Simulation summary

With r2SCAN+rVV10, we obtain for C4H6Cl2CuN2O2 in Pc an energy above hull (E_hull) of 159 meV/atom, a cohesion energy of 4.43 eV/atom and a mass density of 2.30 g/cm3.

With r2SCAN+rVV10, we obtain for body-centered tetragonal In(110)/cubic LaZn(100) a work of interfacial separation of 1.96 J m⁻², a shortest nearest-neighbor distance across the interface of 2.84 Å and a Φ(In) − Φ(LaZn) of 0.0539 eV.

Calculations on the lanthanum cobalt copper germanide LaCoCuGe2 in I-4m2 with DFT (r2SCAN) yield a DOS at the Fermi level of 0.33 per eV per atom.

Calculations on amorphous Zn64Ge30In6 oxide with r2SCAN+rVV10 (remark: a learned potential made the glass; this method failed its lab check; its conductivities tend to be low) yield a κAF(100 K) of 0.448 W/m·K, a κAF(150 K) of 0.571 W/m·K, a κAF(200 K) of 0.651 W/m·K, a κAF(250 K) of 0.704 W/m·K, a κAF(400 K) of 0.786 W/m·K and a κAF(500 K) of 0.810 W/m·K.

Calculations on scheelite-type CaMoO4 in I41/a (at 8 GPa) with DD-r2SCANH yield a calculated direct gap Eg,dir of 5.947 eV. As measured, CaMoO4 (I41/a) at ambient pressure has a band gap of 4.76 eV (single crystal, optical absorption edge).

With hybrid DFT (HSE06), we obtain for Li2GeSSe2 in Cmc21 a calculated band gap Eg of 2.84 eV.

With r2SCAN+rVV10, we obtain for the mercury tin bromide HgSn2Br4 in Cc a mean Bader charge on mercury atoms of 0.10 e, a mean Bader charge on tin atoms of 1.15 e and a mean Bader charge on bromine atoms of -0.60 e.

With r2SCAN+U, we obtain for Mn2P4O13 in P21/c a calculated band gap Eg of 1.76 eV.

Calculations on the zirconium phosphide ZrP2 in P4/nmm with DFT (r2SCAN) yield an unscreened intraband plasma energy of 5.14 eV, a minimum unscreened plasma energy over polarizations of 2.10 eV, an energy of the lowest plasmon mode of 19.41 eV, an absorptance averaged over the solar spectrum in the opaque limit of 46 %, a T_vis of a 10 nm film of 17 % and an energy width ΔE of the hyperbolic window of 0.32 eV.

With r2SCAN+rVV10 with HSE06 band edges, we obtain for a film of hexagonal Ta2AlC(0001) on β-ZrMo2O8(001) (remark: this method failed a lab check: a barrier's change between two metals on one substrate) an n-type Schottky barrier height of 0.38 eV and a p-type Schottky barrier height of 3.95 eV.

Calculations on the scandium zirconium antimonide Sc2ZrSb3 in I4/mmm with r2SCAN+rVV10 yield a PDOS(EF) of scandium 3d orbitals per eV per atom of Sc of 0.39, a PDOS(EF) of zirconium 4d orbitals per eV per atom of Zr of 0.86, a PDOS(EF) of antimony 5s orbitals per eV per atom of Sb of 0.005 and a PDOS(EF) of antimony 5p orbitals per eV per atom of Sb of 0.11.

With r2SCAN+rVV10, we obtain for monoclinic Pt6Si5(001)/tetragonal NbTe4(110) a work of interfacial separation of 1.15 J m⁻², a shortest nearest-neighbor distance across the interface of 2.62 Å and a Φ(Pt6Si5) − Φ(NbTe4) of 1.24 eV.

With DFT (r2SCAN), we obtain for the barium yttrium bismuth oxide Ba2YBiO6 in C2/m a hole effective mass along the c axis of 2.5 m0, a hole effective mass along the b axis of 2.6 m0 and a mh* (⊥ bc plane) of 3.2 m0.

Calculations on the lanthanum titanium oxide La3TiO6 in P21/c with r2SCAN+U yield an E_f of -3.56 eV/atom.

Calculations on NiRh2Se4 in C2/m with DFT (r2SCAN) yield an unscreened intraband plasma energy of 1.30 eV, a minimum unscreened plasma energy over polarizations of 1.16 eV, an energy of the lowest plasmon mode of 21.40 eV, an absorptance averaged over the solar spectrum in the opaque limit of 48 %, a T_vis of a 10 nm film of 25 % and an energy width ΔE of the hyperbolic window of 0.00 eV.

Calculations on a-Ga0.6Sr0.4O1.3 on top of 4H-SiC with DFT (r2SCAN) (remark: a learned potential made the glass) yield an insulator density of 4.605 g/cm3 and an ε∞ of the gate dielectric of 3.148.

With DFT (r2SCAN), we obtain for Sc4TiPt5 intermetallic in P4/mmm a Fermi-level DOS including spin-orbit effects of 0.73 per eV per atom and an E_coh (SOC) of 5.83 eV/atom.

With DFT (r2SCAN), we obtain for the indium tin sulfide InSn2S4 in Cmmm an imaginary part of the interband dielectric function at 0.5 eV of 2.9, an imaginary part of the interband dielectric function at 0.75 eV of 1.4, an imaginary part of the interband dielectric function at 1 eV of 0.75, an imaginary part of the interband dielectric function at 1.25 eV of 0.55, an imaginary part of the interband dielectric function at 1.5 eV of 2.5 and an imaginary part of the interband dielectric function at 2 eV of 7.8.

With DFT (r2SCAN), we obtain for the calcium platinum oxide CaPt2O4 in P42/mmc a nearest-neighbour bond length d(Pt–O) of 1.98 Å and a nearest-neighbour bond length d(Ca–O) of 2.47 Å.

With r2SCAN+rVV10, we obtain for LiLuPtSn intermetallic in F-43m a mass density of 11.55 g/cm3, an energy above the lowest-energy combination of other phases of -39 meV/atom and a cohesion energy of 4.94 eV/atom.

With r2SCAN + SOC, we obtain for p-type conduction in silver aluminum oxide AgAlO2 in Pna21 (remark: The undoped crystal's own electrons and holes change the coefficient by 10 μV/K or more up to 10¹⁸ per cm³ at 900 K, and the second set's often at heavier doping and lower temperature too. Those values hang on the gap, and on giving electrons and holes the same relaxation time. r2SCAN usually makes a gap too narrow. HSE06 gives these bands a gap of 2.35 eV) a Seebeck coefficient S at T = 300 K and doping concentration 1e+18 cm⁻³ of 708 uV/K, a Seebeck coefficient S at T = 300 K and doping concentration 1e+19 cm⁻³ of 510 uV/K, a Seebeck coefficient S at T = 300 K and doping concentration 1e+20 cm⁻³ of 317 uV/K and a Seebeck coefficient S at T = 300 K and doping concentration 1e+21 cm⁻³ of 151 uV/K.

With r2SCAN+rVV10, we obtain for P-3m1 CaCd2As2(0001) on Fd-3m Si(100), fit 3 a work of interfacial separation of 1.21 J m⁻², a shortest nearest-neighbor distance across the interface of 2.47 Å and an interface dipole of -1.37 eV.

With DFT-PBEsol, we obtain for MnCu2Ag2ZnAl2 in P4mm (1 + 1 superlattice) a mean density of states in a window of roughly ±0.4 eV centred on EF of 0.366 states/eV per atom, a degree of spin polarisation around EF of -23.30 % and a maximum atom-resolved spin moment of 3.388 μ_B.

With DFT (r2SCAN), we obtain for CaRh2SiP in I4mm an atomic volume of 16.1 Å^3/atom.

With DFT (r2SCAN), we obtain for β-Li3BN2 (at 300 K) a wavenumber below which modes carry 50% of the heat in a polycrystal with 100 nm grains of 98 cm-1 and a wavenumber below which modes carry 90% of the heat in a polycrystal with 100 nm grains of 308 cm-1.

Calculations on W in Im-3m with DFT (LDA) yield a mean density of states in a window of roughly ±0.4 eV centred on EF of 0.499 states/eV per atom, an arithmetic mean of the Voigt and Reuss shear moduli of 160.2 GPa, an isotropic Young's modulus in the Voigt–Reuss–Hill (VRH) scheme of 414.9 GPa, a C11 of 568.4 GPa, a C12 of 221.4 GPa and a C44 of 151.9 GPa. As measured, it has a shear modulus of 160 GPa (isotropic-solid value), a Young's modulus of 400 GPa (bcc), a C11 of 533 GPa (bcc), a C12 of 198 GPa (cubic, single crystal, 293 K) and a C44 of 161 GPa (bcc, single crystal, 298 K).

Calculations on Pt3Au2Cu intermetallic in P-3m1 with SevenNet-l3i5 (machine-learned potential) yield a frequency of the lowest Γ-point optical mode (negative values denote imaginary frequencies) of 22.24 cm-1.

With DFT (r2SCAN), we obtain for Zr5Ru intermetallic in P4/mmm a DOS at the Fermi level of 0.94 per eV per atom.

With hybrid DFT (HSE06), we obtain for the palladium platinum arsenide Pd3PtAs8 in R-3 a calculated band gap Eg of 0.00 eV.

With r2SCAN+rVV10 shifted to the HSE06 gap, we obtain for NpI4Cl in I4/m a long-wavelength index of refraction of 2.91, an optical permittivity ε_opt of 8.48, a n at 589 nm of 2.09, a zero-frequency electronic birefringence Δn(0) of 0.874, a double refraction for 589 nm light of 0.101 and an E_onset (direct absorption, α = 1/μm) of 0.75 eV.

With DFT (r2SCAN), we obtain for LaIrAsF in P4/nmm a 4s orbital population per As atom (occupied states) of 1.5, a mean energy of the filled arsenic 4s states measured from the Fermi level of -12.41 eV, a 4p orbital population per As atom (occupied states) of 3.4, a mean energy of the filled arsenic 4p states measured from the Fermi level of -4.77 eV, a 2p orbital population per F atom (occupied states) of 5.5 and a mean energy of the filled fluorine 2p states measured from the Fermi level of -7.39 eV.

With DFT (r2SCAN), we obtain for Y2Pt2Bi intermetallic in P4/mbm an E_f of -1.16 eV/atom.